The electron affinity of F is 3.40 eV.

Ne has no positive electron affinity: its atomic anion is unbound.

The electron affinity of the Na atom is 0.55 eV.

Mg has no positive electron affinity: its atomic anion is unbound.

The electron affinity of Al is 0.43 eV.

Si's electron affinity is 1.39 eV.